formula & symmetry & system & measured & functional & remark & result \\
\hline
Hf2FeRh & Fm-3m & - & - & r2SCAN & - & calculated band gap with SOC 0.00 eV \\
B2O6SrZr & R-3, #148 & - & - & r2SCAN & - & zz component of the Sr electric-field-gradient tensor in its principal axis system -1.85 ×10²¹ V/m²; EFG asymmetry parameter η at the Sr site 0.00; Sr NQCC (absolute value) 13.6 MHz; maximum strontium nuclear quadrupole resonance (NQR) frequency 2.27 MHz; zz component of the Zr electric-field-gradient tensor in its principal axis system -2.13 ×10²¹ V/m²; EFG asymmetry parameter η at the Zr site 0.00 \\
CaCrMnP2 & I-4m2, #119 & ε_biax = +3% in the (100) plane & - & PBEsol & without LO-TO splitting & highest-frequency Γ mode without LO–TO splitting 411 cm-1 \\
Re2S2Se4Ta & P3m1, #156 & - & - & r²SCAN+D3(BJ) & - & volume per atom 21 Å^3/atom \\
O4RuV & Cmmm, #65 & - & - & HSE06 & doubtful: a missing or small moment may come from starting with too little spin, or none & calculated bandgap energy 0.0 eV \\
BaCl2H2Sr & P4mm, #99 & - & - & r2SCAN & - & m_e* 0.57 m_0 \\
Sc4InSiN2 & P-6m2 & - & - & r2SCAN & - & shear elastic modulus 83.4 GPa; modulus of elasticity 203 GPa; Poisson ratio 0.22; mass density 4.53 g cm⁻³; bulk modulus 120 GPa; universal anisotropy factor A_U 0.01 \\
Cu2RhW & P4/mmm, #123 & - & - & r2SCAN & - & heat of formation 0.3 eV atom⁻¹ \\
V2WGe2Si4 & C222 & - & - & PBEsol & - & heat of formation -0.4 eV atom⁻¹ \\
CaLaY & I4mm & - & - & r2SCAN & - & first-neighbor distance r(La–Y) 3.62 Å; minimum Ca–Ca interatomic distance 3.75 Å \\
Na2O & Fm-3m & - & volume 14.25 Å³/atom (diffraction) & r²SCAN+U, at 300 K with vibrations & - & r2SCAN+U volume at 300 K including vibrational effects 14.25 Å^3/atom \\
titanium(II) telluride & P6_3/mmc, #194 & - & - & r2SCAN & - & mass density 6.29 g cm⁻³; decomposition energy ΔE_d (compound minus competing phases) 57 meV/atom; cohesive energy 4.24 eV atom⁻¹; DOS at E_F 0.48 per eV per atom \\
Pm-3m PbTiO3(100) on I-42m Cu2WS4(001) & - & - & - & r²SCAN+rVV10 with HSE06 band edges & - & valence-band edge of PbTiO3 above that of Cu2WS4 0.65 eV; conduction-band edge of PbTiO3 above that of Cu2WS4 1.06 eV \\
B5K2NaO10Zn & C2/c, #15 & - & - & r2SCAN & - & m* of holes at 3° from the a-axis 6.9 m_0; b-axis hole effective mass 8.6 m_0; hole effective mass at 3° from the c* axis 47 m_0 \\
Cu2Er2O5 & Pna2_1, #33 & - & - & r2SCAN & 4f levels left out; 4f moments left out & dE_g/dP 4.4 meV/GPa; calculated hydrostatic deformation potential of the gap (dE_g/dlnV) -0.61 eV; calculated hydrostatic deformation potential of the lowest direct gap (dE/d ln V) -0.48 eV; d ln μ/d ln V of the magnetic moment μ 0.08; bulk modulus 137 GPa \\
Co8NiGe & Cmmm & (151) surface & - & r2SCAN & - & workfunction 4.9 eV \\
cobaltous oxide & P6_3mc, #186 & - & CoO (NaCl type, Fm-3m): ordered moment 3.8 μB (for Co, extrapolated to 0 K) & HSE06 & not the ground state & max. atomic spin moment m_s 2.606 μB \\
Ca2GaPd2 & Immm, #71 & - & - & r2SCAN & - & first-neighbor distance r(Pd–Ga) 2.54 Å; first-neighbor distance r(Ca–Pd) 3.08 Å \\
KCaCrBr6 & P-31c & - & - & r²SCAN+U+rVV10 & - & ab-plane hole mass 9.5 m_0; m_h* (∥ c) 9.3 m_0 \\
barium dimolybdate & P-1, #2 & - & - & r2SCAN & - & heat of formation -2.5 eV atom⁻¹ \\
InIr2La3Mg3 & P-62m, #189 & 193Ir Mössbauer resonance & - & r2SCAN & - & Ir isomer shift relative to Ir metal 1.92 mm/s \\
Br4Cs2O2Pu & C2/m, #12 & - & - & r²SCAN+rVV10 & - & hole eff. mass (22° from [101]) 1.2 m_0; b-axis hole effective mass 1.8 m_0; hole eff. mass (15° from [10−1]) 6.1 m_0 \\
BaPtSi2 & Pmmn & - & - & r2SCAN & - & number of 5p electrons per barium atom in filled states 6.0; occupied Ba 5p band center relative to the Fermi level -13.60 eV; number of 5d electrons per platinum atom in filled states 9.0; occupied Pt 5d band center relative to the Fermi level -4.45 eV; number of 3p electrons per silicon atom in filled states 3.1; occupied Si 3p band center relative to the Fermi level -3.53 eV \\
Ag2AlZn8 & C2/m, #12 & - & - & r2SCAN & - & ρλ along the worst axis 13.2 ×10⁻¹⁶ Ω m² \\
S2Zr9 (110) surface & I4_1/amd, #141 & 2 Zr termination above 2 Zr and 2 Zr & - & r2SCAN & - & workfunction 3.2 eV \\
GeP4Rb4S12 & C2/c, #15 & - & - & HSE06+D3 & - & a-axis length 11.981 Å; unit-cell edge length b 7.879 Å; length of lattice vector c 23.258 Å; crystallographic angle β 100.00 deg \\
Cd2HgO3 & Imm2, #44 & electron carriers & - & r²SCAN with spin–orbit coupling & The undoped crystal's own electrons and holes change the coefficient by 10 μV/K or more up to 10¹⁹ per cm³ at 300 K, up to 10¹⁹ at 600 K and up to 10²⁰ at 900 K, and the second set's often at heavier doping and lower temperature too. Those values hang on the gap, and on giving electrons and holes the same relaxation time. r2SCAN usually makes a gap too narrow. HSE06 gives these bands a gap of 0.29 eV & maximum power factor divided by relaxation time at 300 K 2.5 ×10¹⁰ W/(m K² s); maximum power factor divided by relaxation time at 600 K 5.1 ×10¹⁰ W/(m K² s); maximum power factor divided by relaxation time at 900 K 9.1 ×10¹⁰ W/(m K² s) \\
Cd3S4Zn & P-43m, #215 & - & - & r2SCAN & - & volume per atom 24 Å^3/atom \\
RhSSb & Pca2_1, #29 & - & - & r2SCAN & - & Pugh's ductility index (B/G) 1.62; speed of sound (longitudinal) 5.62 km/s; speed of sound (transverse waves) 3.27 km/s; average elastic wave velocity v_m 3.62 km/s; Θ_D 407 K; minimum phonon thermal conductivity 0.96 W/m·K \\
Au2Pd9Sn & P4/mmm, #123 & - & - & r2SCAN & - & unscreened intraband plasma energy 3.96 eV; unscreened plasma energy (minimum over polarisation directions) 3.56 eV; −Re(ε)/Im(ε) at a wavelength of 633 nm 0.65; solar absorptance at zero transmittance 31 %; luminous transmittance T_lum for a 10 nm thin film 28 %; width of the hyperbolic region 0.00 eV \\
AgLi3N4O12 & R32, #155 & - & - & r2SCAN & - & first-neighbor distance r(N–O) 1.25 Å; first-neighbor distance r(Li–O) 2.05 Å; first-neighbor distance r(Ag–O) 2.45 Å \\
AuBaMg2Zn & I4mm, #107 & neutral magnesium vacancy, supercell of 25 atoms & - & HSE06 & - & electronic DOS in a window of about ±0.4 eV centered on the Fermi energy 0.555 states/eV per atom \\